Calculated properties

## Ba$_{6}$SrYb$_{2}$Al$_{6}$O$_{18}$ (space group Pnnm, no. 58)
r2SCAN meta-GGA results
average volume per atom: 15.9 A^3/atom

## HgAsP (space group P3m1, no. 156)
AM05 results
remark: doubtful: it relaxed to a cell whose proportions differ from the given one's by over 8%
average volume per atom: 25.4 A^3/atom

## Ti$_{2}$Nb$_{3}$Cu$_{2}$ (space group C2/m, no. 12)
r2SCAN meta-GGA results
average volume per atom: 15.9 A^3/atom

## La$_{17}$Al$_{4}$Ge$_{9}$N$_{33}$ (space group F-43m, no. 216)
r2SCAN meta-GGA results
average volume per atom: 15.2 A^3/atom

## K$_{4}$ThSe$_{4}$ (space group C2/m, no. 12)
r2SCAN+rVV10 results
average volume per atom: 36.4 A^3/atom

## Ga$_{2}$AlB$_{2}$Sb$_{5}$ (space group R3m, no. 160)
HSE06 hybrid DFT results
average volume per atom: 24.4 A^3/atom

## Hf$_{2}$ZnC (space group Cmcm, no. 63)
r2SCAN meta-GGA results
average volume per atom: 15.6 A^3/atom

## RbEu$_{4}$F$_{10}$ (space group I4/mmm, no. 139)
r2SCAN meta-GGA results
average volume per atom: 16.8 A^3/atom

## lithium metaaluminate (space group P4$_{1}$2$_{1}$2, no. 92)
GGA-PBEsol results
average volume per atom: 10.5 A^3/atom
experiment: volume = 10.43 Å³/atom (345 K, diffraction)

## BiZn$_{2}$VO$_{6}$ (space group P-1, no. 2)
r2SCANh results
average volume per atom: 12.9 A^3/atom

## digallium triselenide (space group I4$_{1}$md, no. 109)
DFT-LDA results
average volume per atom: 26.5 A^3/atom
experiment: Ga2Se3 (Cc): volume = 24.56 Å³/atom (diffraction)

## AlIn$_{3}$Sb$_{4}$ (space group P-43m, no. 215)
r2SCAN meta-GGA results
average volume per atom: 33.6 A^3/atom

## Ru$_{2}$ZnGa$_{4}$Ge (space group P4$_{2}$/m, no. 84)
HSE06 hybrid DFT results
average volume per atom: 17.4 A^3/atom

## Ag$_{2}$PdBr$_{2}$Cl$_{2}$ (space group Cmce, no. 64)
r2SCAN+rVV10 results
average volume per atom: 24.5 A^3/atom

## Ag$_{3}$AuSe$_{2}$ (space group R32, no. 155)
r2SCAN meta-GGA results
average volume per atom: 22.3 A^3/atom
experiment: Ag3AuSe2 (I4132): volume = 20.52 Å³/atom (diffraction)

## glycine sodium nitrate (space group Cc, no. 9)
r2SCAN meta-GGA results
average volume per atom: 9.8 A^3/atom
experiment: volume = 10.01 Å³/atom (293 K, diffraction)

## NbNi$_{2}$ (space group P6/mmm, no. 191)
HISS results
average volume per atom: 12.7 A^3/atom

## Hg$_{3}$Cu$_{7}$ (space group C2/m, no. 12)
r2SCAN meta-GGA results
average volume per atom: 14.4 A^3/atom

## TiTa2Ru (space group I4/mmm)
PET-MAD-S 1.6 (machine-learned potential) results
average volume per atom: 16.5 A^3/atom

## MgCd$_{2}$Se$_{3}$ (space group Cc, no. 9)
HSE06 hybrid DFT results
average volume per atom: 28.1 A^3/atom

## BaInBi (space group Pnma, no. 62)
r2SCAN+rVV10 results
average volume per atom: 37.5 A^3/atom

## AgAlSTe (space group P1), P1 order with 58% unlike pairs
SevenNet-l3i5 (machine-learned potential) results
average volume per atom: 26.3 A^3/atom

## MgGeN2 (space group R-3m)
DFT-LDA results
average volume per atom: 9.2 A^3/atom

## Zr$_{3}$NiGe$_{2}$ (space group Pnma, no. 62)
r2SCAN meta-GGA results
average volume per atom: 18.3 A^3/atom

## Cs$_{2}$ReClF$_{6}$ (space group C2/m, no. 12)
r2SCAN meta-GGA results
average volume per atom: 22.2 A^3/atom

## Au$_{2}$Cu (space group Cmcm, no. 63)
GGA-PBEsol results
average volume per atom: 15.2 A^3/atom

## InGa$_{6}$As$_{5}$Sb$_{2}$ (space group Imm2, no. 44), at 4.5 GPa
r2SCAN meta-GGA results
average volume per atom: 23.7 A^3/atom

## Fe$_{2}$Co (space group P-3m1, no. 164)
r2SCAN meta-GGA results
average volume per atom: 11.4 A^3/atom

## RuI3Cl (space group Cmcm)
r2SCAN+rVV10 results
average volume per atom: 31.2 A^3/atom

## half-Heusler TiRhSb (space group F-43m, no. 216)
r2SCAN meta-GGA results
average volume per atom: 19.0 A^3/atom

## ZrTa$_{3}$SiGe$_{3}$Te$_{4}$ (space group Cm, no. 8)
r2SCAN+D3(BJ) results
average volume per atom: 21.9 A^3/atom

## NbNi$_{14}$Si (space group P4/mmm, no. 123)
r2SCAN meta-GGA results
average volume per atom: 10.9 A^3/atom